First-principles data

| formula | symmetry | system | theory | remark | result | expt. |
|---|---|---|---|---|---|---|
| Cr(NH3)2F3 | C2/m | - | r²SCAN+U+rVV10 | - | conduction-band density-of-states effective mass 5.6 m_e; effective conduction band density of states (300 K) 3.3e+20 cm^-3; E(next same-spin CB) − E(lowest CB) 0.73 eV; hole DOS mass mdh 35 m_e; 300 K effective density of valence-band states NV 5.3e+21 cm^-3; valence-band separation Ev1 − Ev2 within the VBM spin channel 0.07 eV | - |
| hexagonal C2CuInTi4 | P-6m2 | - | DFT-r2SCAN | - | unscreened plasma energy of the conduction electrons 3.31 eV; minimum unscreened plasma energy over polarizations 1.57 eV; lowest plasmon excitation energy 15.39 eV; total solar absorptance of an opaque surface 48 %; T_vis of a 10 nm film 28 %; width of the hyperbolic region 0.00 eV | - |
| triclinic manganese mononitride (MnN) | P-1 | - | DFT-r2SCAN | - | C11 559 GPa; C12 56.7 GPa; C13 48.6 GPa; C22 166 GPa; C23 27.0 GPa; C33 150 GPa | - |
| Y5ZrBi6 | C2/m | - | r²SCAN+rVV10 | - | N(EF) 0.26 per eV per atom | - |
| rhombohedral AuZn8Zr3 | R3m | - | DFT-r2SCAN | - | magnetic ordering (Curie) temperature 215 K; TMF 420 K; total magnon bandwidth W_mag 551 meV | - |
| monoclinic Cs2S3Si | C2/m | - | r²SCAN+rVV10 and r²SCAN | - | Fröhlich α (electrons) 5.96; averaged LO-phonon energy ELO 20 meV | - |
| triclinic C24H28Nd2O26 | P-1 | - | r²SCAN+rVV10 | 4f levels left out | energy above the hull (EAH) 114 meV/atom; volumetric mass density 2.24 g/cm3 | - |
| triclinic C20H10N2 | P-1 | at 1.5 GPa | HSE06+D3(BJ) | doubtful: the cell isn't fully relaxed | V/N 9.2 Å3/atom | C20H10N2 (P-1) at ambient pressure: volume = 10.24 Å³/atom (100 K, diffraction) |
| orthorhombic Au2Ga9Y3 | Immm | - | DFT-r2SCAN | - | NN Ga–Ga separation 2.49 Å; minimum gold–gallium bond distance d_min 2.60 Å; minimum yttrium–gallium bond distance d_min 3.03 Å | - |
| CrB-type yttrium monosilicide | Cmcm | - | DFT-r2SCAN | - | room-temperature resistivity 24.0 uOhm cm | resistivity = 51 μΩ cm (293 K) |
| cubic ordered Cu2In0.5Al0.5 | F-43m | - | DFT-r2SCAN | - | bulk modulus B0 132 GPa | - |
| monoclinic Cu2MnO6SnZn2 | Pm | - | r²SCAN+U | - | bulk modulus B0 139 GPa | - |
| tetragonal AgAl4La5 | P4/mmm | - | DFT-r2SCAN | - | La-5d N(EF) per eV per La atom 0.57; La-4f N(EF) per eV per La atom 0.079; Ag-4d N(EF) per eV per Ag atom 0.060; Al-3p N(EF) per eV per Al atom 0.29 | - |
| orthorhombic ordered In1.5Ga0.5F3 | Fmmm | - | HSE06 with spin–orbit coupling | - | Seebeck coefficient α at 900 K without doping -347 μV K⁻¹ | - |
| tetragonal Nb2O8SrTh | I-4 | - | DFT-HSE06 | - | calculated minimum direct band gap 5.65 eV; calculated Eg^SOC 5.58 eV; calculated spin-orbit-corrected direct band-gap energy 5.64 eV | - |
| tetragonal CaHfNi2Sb2 | P-4m2 | - | DFT-r2SCAN | - | E_form -0.76 eV atom⁻¹ | - |
| Ba4As2Se | Fd-3m | - | r²SCAN+rVV10 | - | G-modulus 4.3 GPa; Young's modulus 12.3 GPa; Poisson's ratio 0.43; volumetric mass density 4.08 g/cm3; bulk modulus B 27.7 GPa; Ranganathan–Ostoja-Starzewski anisotropy index 5.0 | - |
| monoclinic MnS4Sn | P2/m | - | r²SCAN+rVV10 | - | minimum first-shell coordination distance d_min of Sn 2.538 Å; longest Sn bond length in the first coordination shell 2.548 Å | - |
| TaW2S4 | C2/m | - | DFT-r2SCAN | - | lowest optical phonon frequency at Γ (imaginary shown as negative) 118.0 cm⁻¹ | - |
| Ag(001) coating on Ti2N(111) (anti-rutile type) | - | - | r²SCAN+rVV10 | - | ideal work of separation 2.26 J/m^2; work of adhesion Wad (at most 2γ_metal) 2.26 J/m^2; equilibrium wetting angle θeq 41.9 degrees; separation between the metal and substrate slabs 2.19 Å | - |
| non-crystalline Ge6As21Sb13S60 | - | - | r²SCAN+D3 | a learned potential made the glass | energy of formation (E_form) -0.160 eV atom⁻¹ | - |
| triclinic C7H7ClN2S | P-1 | - | r²SCAN+rVV10 | - | average net Bader charge per C atom 0.19 e; average net Bader charge per H atom 0.25 e; average net Bader charge per N atom -1.32 e; average net Bader charge per S atom -0.15 e; average net Bader charge per Cl atom -0.26 e | - |
| hexagonal Ru12Sc2Si7 | P-6 | - | DFT-r2SCAN | - | interband imaginary permittivity ε″ at 0.5 eV 112; interband imaginary permittivity ε″ at 0.75 eV 63; interband imaginary permittivity ε″ at 1 eV 45; interband imaginary permittivity ε″ at 1.25 eV 33; interband imaginary permittivity ε″ at 1.5 eV 26; interband imaginary permittivity ε″ at 2 eV 24 | - |
| cubic Cu3F12K4Na | Im-3m | - | DFT-r2SCAN | - | magnetic moment per atom 0.00 μ_B/atom | - |